First-principles data

formula  symmetry  functional  calculated least direct gap [eV]  experiment
AgSbS2  Fdd2  HSE06 hybrid DFT  1.13  AgSbS2 (miargyrite, monoclinic, Cc): band gap 1.72 eV (powder, diffuse reflectance spectroscopy)
LaY3S6  P21/m  HSE06 hybrid DFT  1.88  -
Zr2RhIrBi2  P-4m2  HSE06 hybrid DFT  1.38  -
potassium germanium iodide  Pnma  HSE06 hybrid DFT  2.78  -
Hf2CoIrBi2  I-42d  HSE06 hybrid DFT  0.96  -
CdClF  P4/nmm  HSE06 hybrid DFT  4.07  -
KV2Br6  R3  r2SCAN+U  0.60  -
Ag3FeO4  C2/m  r2SCAN+U  0.41  -
PbGe4Se5  R3m  HSE06 hybrid DFT  0.67  -
Lu2GeI2  R-3m  HSE06 hybrid DFT  1.11  -
WFeGe  F-43m  HSE06 hybrid DFT  1.79  -
matlockite-type BaIF  P4/nmm  rev-vdW-DF2  3.87  -